[PET-OMat-S (machine-learned potential)] scheelite-type YVO4 (I41/a): volume = 12 A^3/atom [expt.: YVO4 (I41/amd): volume 13.28 Å³/atom (diffraction)]